We ran r2SCAN meta-GGA on La<sub>2</sub>Ag<sub>3</sub>Au<sub>4</sub> in Fmmm and found that its plasma frequency is 3.90 eV, its root-mean-square Fermi velocity is 4.79 ×10⁵ m/s, its ρλ is 17.2 ×10⁻¹⁶ Ω m², its lowest Drude plasma frequency is 3.67 eV, its Drude plasma energy (maximum over directions) is 4.02 eV and its ρλ along the most favorable axis is 16.6 ×10⁻¹⁶ Ω m².
We ran r2SCAN meta-GGA on Cu<sub>3</sub>TaTe<sub>2</sub>S<sub>2</sub> in Cmm2 and found that its lattice contribution to the thermal conductivity at 300 K, maximized over direction (Boltzmann equation, r2SCAN functional) is 5.05 W/mK.
When RhRuF<sub>6</sub> in R-3 is calculated with r2SCAN meta-GGA, the bulk-to-shear modulus ratio is 1.69, the v<sub>l</sub> is 4.43 km/s, the sound velocity v<sub>T</sub> (shear mode) is 2.55 km/s, the average sound speed v<sub>avg</sub> is 2.83 km/s, the Debye temperature is 368 K and the minimum phonon thermal conductivity is 1.0 W/mK.
When Y2MnGe3 in Pmm2 is calculated with r2SCAN meta-GGA, the logarithmic volume derivative of the magnetic moment is 0.61 and the hydrostatic bulk modulus is 76.6 GPa.
We ran r2SCAN meta-GGA on TiSn<sub>3</sub>S<sub>6</sub>Se<sub>2</sub> in C2 and found that its volume is 24 Å^3/atom.
We ran GGA-PBEsol on MoCo5 in Cmmm and found that its DOS near E<sub>F</sub> (about ±0.2 eV) is 1.297 states/eV per atom, its spin polarization near the Fermi level is -23.65 %, its Voigt–Reuss–Hill shear modulus is 127.7 GPa, its Young's modulus (Voigt–Reuss–Hill average) is 326.1 GPa, its largest on-site spin moment is 1.143 μ_B and its Hill-averaged Poisson ratio is 0.277.
We ran r2SCAN + SOC on holes in BaSb<sub>3</sub> in C2/m (remark: The undoped crystal's own electrons and holes change the coefficient by 10 μV/K or more up to 10²⁰ per cm³ at 300 K, up to 10²⁰ at 600 K and up to 10²¹ at 900 K, and the second set's often at heavier doping and lower temperature too. Those values, of which some even have their sign reversed, hang on the overlap, and on giving electrons and holes the same relaxation time. r2SCAN can close a real gap. HSE06 gives these bands no gap) and found that its Seebeck coefficient at 600 K and a carrier concentration of 1e+18 cm⁻³ is -3 uV/K, its Seebeck coefficient at 600 K and a carrier concentration of 1e+19 cm⁻³ is -2 uV/K, its Seebeck coefficient at 600 K and a carrier concentration of 1e+20 cm⁻³ is 1 uV/K and its Seebeck coefficient at 600 K and a carrier concentration of 1e+21 cm⁻³ is 6 uV/K.
We ran r2SCAN meta-GGA on Mg2Zn3Se2O3 in P1 and found that its volume is 16 Å^3/atom.
When Pd14CuIn in Amm2 is calculated with r2SCAN meta-GGA, the n(Pd 4d) per atom summed over filled states is 9.3, the Pd 4d-band center vs. E<sub>F</sub> (occupied states) is -2.52 eV, the n(Cu 3d) per atom summed over filled states is 9.8, the Cu 3d-band center vs. E<sub>F</sub> (occupied states) is -2.11 eV, the n(In 5s) per atom summed over filled states is 1.1 and the In 5s-band center vs. E<sub>F</sub> (occupied states) is -6.56 eV.
When RhPS in Pca2<sub>1</sub> is calculated with r2SCAN meta-GGA, the compression modulus is 170 GPa.
We ran derived from the RPA on the spins' coupling (on r2SCAN+U's orbitals) on AgFe(SeO4)2 in C2/m and found that its RPA stabilisation of the most favourable antiparallel state with respect to the ferromagnet is 6.9 meV per magnetic atom.
When SrPtSn<sub>2</sub> in Cmcm is calculated with r2SCAN meta-GGA, the modulus of rigidity (G) is 25.5 GPa, the E is 68.1 GPa, the Poisson's ratio σ is 0.33, the ρ<sub>calc</sub> is 8.21 g/cm3, the hydrostatic bulk modulus is 66.8 GPa and the universal anisotropy factor A<sub>U</sub> is 0.59.
When Ga<sub>5</sub>AlP<sub>4</sub>Sb<sub>2</sub> in Pmm2 (+1.5% equibiaxial strain in (001)) is calculated with HSE06 hybrid DFT, the lowest zone-centre optic mode frequency (negative when imaginary) is 56.35 1/cm.
We ran r2SCAN meta-GGA on Mg<sub>2</sub>CdZnTe<sub>4</sub> in Pmm2 (sheared by +3.38% between the [010] and [100] axes) and found that its static dielectric constant ε<sub>0</sub> is 9.
We ran r2SCAN meta-GGA on BaPdF6 in R-3 and found that its electron Fröhlich parameter α<sub>e</sub> is 10.8, its hole Fröhlich parameter α<sub>h</sub> is 12.1 and its mean longitudinal optical phonon energy is 26 meV.
We ran r2SCAN+rVV10 on RbCoZrSe<sub>3</sub> in P2<sub>1</sub>/m and found that its E<sub>form</sub> is -1.3 eV/atom.
We ran r2SCAN meta-GGA on the point defect Bi<sub>Ta</sub> in Sr<sub>3</sub>Ta<sub>2</sub>O<sub>7</sub> in I4/mmm (substitution level 1/4) and found that its DOS near E<sub>F</sub> (about ±0.4 eV) is 0.278 states/eV per atom.
When La<sub>3</sub>SiN in Pnma is calculated with r2SCAN+rVV10, the ρ<sub>calc</sub> is 6.12 g/cm3, the ΔE vs. competing phases is 22 meV/atom, the cohesive energy E<sub>c</sub> is 5.45 eV/atom and the DOS(E<sub>F</sub>) is 0.83 per eV per atom.
When CsFeInH6 in P312 is calculated with r2SCAN shifted to the HSE06 gap, the threshold energy for direct absorption of 1 per micrometer is 3.18 eV, the calculated energy difference ΔE (absorption onset minus band gap) is 0.19 eV, the threshold energy for direct absorption of 10 per micrometer is 4.04 eV, the absorption coefficient at 589 nm from direct transitions is 0.00 per μm and the maximum theoretical PV efficiency for a 0.5-micrometer-thick absorber (direct absorption only) is 2.7 %.
We ran r2SCAN meta-GGA on Sr2Ag3Ga in Pmm2 and found that its calculated E<sub>gap</sub> is 0.0 eV.
When TlFe(CO<sub>3</sub>)<sub>2</sub> in R-3 is calculated with r2SCAN+U, the electron DOS mass m<sub>de</sub> is 15 m_0, the effective density of states in the conduction band at 300 K is 1.4e+21 cm⁻³, the energy difference from the first conduction band to the next with the same spin is 0.02 eV, the m<sub>h</sub>* is 4.2 m_0, the DOS effective mass m*<sub>DOS</sub> (holes) is 7.4 m_0 and the 300 K effective density of valence-band states N<sub>V</sub> is 5.1e+20 cm⁻³.
When the point defect V<sub>Sn</sub> in TiSnO<sub>4</sub> in Cmmm is calculated with HSE06 hybrid DFT (remark: By its imaginary polar vibration the perfect crystal would distort at 0 K, and these numbers are for the undistorted form), the (2+/+) double donor level below the conduction band is 3.16 eV, the (+/-) transition level above the valence band is 1.17 eV and the (+/-) transition level below the conduction band is 2.23 eV.
We ran r2SCAN + SOC on Cd<sub>2</sub>OTe in I-42d (remark: The undoped crystal's own electrons and holes change the coefficient by 10 μV/K or more up to 10²⁰ per cm³ at 300 K, up to 10²⁰ at 600 K and up to 10²¹ at 900 K, and the second set's often at heavier doping and lower temperature too. Those values, of which some even have their sign reversed, hang on the gap, and on giving electrons and holes the same relaxation time. r2SCAN usually makes a gap too narrow. HSE06 gives these bands a gap of 0.41 eV) and found that its intrinsic charge-carrier density (n<sub>i</sub>, 300 K) is 1.8e+18 cm⁻³, its intrinsic charge-carrier density (n<sub>i</sub>, 600 K) is 8.2e+18 cm⁻³ and its intrinsic charge-carrier density (n<sub>i</sub>, 900 K) is 1.9e+19 cm⁻³.
We ran HSE06 hybrid DFT on Zr<sub>2</sub>Co<sub>2</sub>Ni in Immm (remark: doubtful: it relaxed to a cell whose proportions differ from the given one's by over 8%) and found that its DOS near E<sub>F</sub> (about ±0.2 eV) is 0.421 states/eV per atom.
When the (110) face of dimorphite (tetraarsenic trisulfide) is calculated with r2SCAN+D4, the surface energy σ is 0.1 J/m2.
We ran r2SCAN+rVV10 on Pb<sub>2</sub>ZrO<sub>5</sub> in P2<sub>1</sub>/c and found that its calculated E<sub>gap</sub> is 1.5 eV.
We ran MACE-MPA-0 (machine-learned potential) on Ga3NPSb in P3m1 (remark: without LO-TO splitting) and found that its highest Γ-point phonon frequency is 464 1/cm.
We ran r2SCAN+rVV10 on chromium antimony triselenide in P2<sub>1</sub>/m and found that its net magnetization is 0.6 μB per atom. In experiments on CrSbSe3 (Pnma), the saturation moment per atom is 0.6 μB (polycrystal, saturation magnetisation by VSM at 1.8 K).
We ran HSE06 hybrid DFT on interstitial Pd in Ca2PdO4 in Pbam and found that its (2+/+) double donor level above the valence band is 0.62 eV, its (2+/+) double donor level below the conduction band is 1.82 eV, its (+/0) donor level above the valence band is 1.79 eV and its (+/0) donor level below the conduction band is 0.65 eV.
We ran r2SCAN meta-GGA on MgScAlO4 in Imma and found that its electron effective mass m<sub>e</sub>* along the b direction is 0.72 m_0, its electron effective mass along the a axis is 0.99 m_0 and its electron effective mass along c is 2.2 m_0.
When Sc<sub>2</sub>CoNi in P4/mmm is calculated with r2SCAN meta-GGA, the ρλ along the worst axis is 13.8 ×10⁻¹⁶ Ω m² and the spin polarization P of the electric current is 47 %.
We ran PET-OMat-S (machine-learned potential) on NbW3VC5 in P3m1 and found that its lowest zone-centre optic mode frequency (negative when imaginary) is 82.15 1/cm.